Calculated properties

When indium sulfide (In2S3) in C2/m is calculated with PET-OMAD-S (machine-learned potential), the lowest zone-center optical phonon frequency (negative if imaginary) is 45.65 cm⁻¹, the linear CTE α_avg (300 K) is 16.50 ppm/K, the Grüneisen parameter at 300 K is 1.248, the C_p at 300 K is 118.25 J/(mol K) and the entropy (298.15 K) is 168.30 J/(mol K). In experiments on In2S3 (I41/amd), the heat capacity is 118 J/(mol K) (298.15 K) and the standard entropy is 163.6 J/(mol K) (298.15 K, evaluated compilation). In experiments on In2S3 (tetragonal beta, ordered-vacancy defect spinel, I41/amd), the linear thermal expansion coefficient is 11.7 10⁻⁶/K (in the basal plane, 309 to 704 K, temperature-dependent synchrotron powder XRD).